At the PBEsol+DMFT level, hexagonal Y3RuAl3Sn2 (space group P-62m, no. 189) shows an electronic specific-heat coefficient γ of 10.125 mJ/(mol K²).
Experiment gives TiF4 (Pnma) a standard entropy of 131.1 J/(mol K) (298 K). According to r²SCAN+rVV10, monoclinic TiF4 (titanium tetrafluoride) (space group C2/c, no. 15) has a vib. entropy (50 K) of 12.5 J/(mol K), a vib. entropy (100 K) of 37.0 J/(mol K), a vib. entropy (200 K) of 83.0 J/(mol K), a vib. entropy (298 K) of 119.0 J/(mol K), a vib. entropy (600 K) of 195.0 J/(mol K) and a vib. entropy (1000 K) of 256.0 J/(mol K).
At the PBEsol+DMFT level, tetragonal TaFeIr2 (space group I-4m2, no. 119) (remark: not the ground state) shows an electronic specific-heat coefficient γ of 22.044 mJ/(mol K²).
According to DFT (r2SCAN), hexagonal ScMg3Ag2 (space group P63/mmc, no. 194) has an energy above the convex hull of 34 meV per atom, an energy of cohesion of 2.63 eV atom⁻¹, a Fermi-level density of states of 0.63 per eV per atom, a γ_band of 8.88 mJ/(mol K²) and a ρ of 4.60 g/cm3.
According to DFT (r2SCAN), MnNi2Ir (space group I-4m2) has an energy above the convex hull of 50 meV per atom, an energy of cohesion of 5.10 eV atom⁻¹, a Fermi-level density of states of 0.72 per eV per atom, a γ_band of 6.80 mJ/(mol K²), a ρ of 12.52 g/cm3 and an E_form (SOC) of -0.190 eV atom⁻¹.
At the r²SCAN, harmonic level, B20 osmium monosilicide (OsSi) shows an upper-to-lower edge frequency ratio of the lowest phonon band gap (r2SCAN, 1 if no gap) of 1.3, a zero-point energy (ZPE) calculated with r2SCAN of 48.2 meV per atom and a lattice vibrational entropy (r2SCAN, T = 298 K) of 50.0 J/(mol K).
According to r²SCAN+rVV10, amorphous Si47C30N17H6 at 2.497 g/cm³ (remark: a learned potential made the glass) has a vibrational entropy at 300 K of 1.31 k_B per atom and a zero-point energy of 106 meV per atom.
Experimentally, Zn2V2O7 (C2/c) has a bulk modulus of 58 GPa (powder, synchrotron XRD under pressure). Experimentally, Zn2V2O7 (C2/m) has a volume of 12.71 Å³/atom (diffraction). At the DFT (r2SCAN) level, alpha-zinc pyrovanadate (Zn2V2O7) shows a 300 K volume of 13.24 Å3/atom, a theoretical density at a temperature of 300 K of 3.93 g/cm3, a static bulk modulus of 52 GPa, an inverse compressibility at 0 K of 52 GPa, an inverse compressibility at 300 K of 52 GPa and an isobaric heat capacity at 300 K of 205 J/(mol K).